Calculated properties

crystal; symmetry; system; theory; volume at 300 K by SCPH in a learned potential [Å³ per atom]; vibrational entropy at 300 K by SCPH in a learned potential [J/(mol K)]; measured
cubic Cs2MgO4Si; F-43m; temperature: 300; PET-OMAD, anharmonic (SCPH), at 300 K (on a structure that the potential relaxed and DFT didn't); 17.43; 224.8; -
scheelite calcium wolframate (CaWO4); -; temperature: 300; PET-MAD, anharmonic (SCPH), at 300 K, on a structure that the potential relaxed and DFT didn't; 13.19; 124.2; volume = 13.03 Å³/atom (diffraction), standard entropy = 126.4 J/(mol K) (single crystal, 298 K)
triclinic BiFO2Pb; P-1; temperature: 300; PET-MAD, anharmonic (SCPH), at 300 K, on a structure that the potential relaxed and DFT didn't; 18.01; 165.0; -
tetragonal Cu3S4Sb; I-42m; temperature: 300; PET-MAD, anharmonic (SCPH), at 300 K, on a structure that the potential relaxed and DFT didn't; 19.56; 262.4; volume = 19.55 Å³/atom (diffraction), standard entropy = 298 J/(mol K) (298 K, EMF)
orthorhombic CdI3K; Cmcm; temperature: 300; PET-OMAD, anharmonic (SCPH), at 300 K (on a structure that the potential relaxed and DFT didn't); 37.04; 267.5; -
orthorhombic K2PdTe2; Immm; temperature: 300; PET-OMAD, anharmonic (SCPH), at 300 K, on a structure that the potential relaxed and DFT didn't; 32.42; 229.5; -
triclinic AsNa2SbSe4; P1; temperature: 300; PET-MAD, anharmonic (SCPH), at 300 K, on a structure that the potential relaxed and DFT didn't; 28.18; 330.4; -
SrBePH; P4/nmm; temperature: 300; PET-OMat, anharmonic (SCPH), at 300 K, on a structure that the potential relaxed and DFT didn't; 16.41; 80.0; -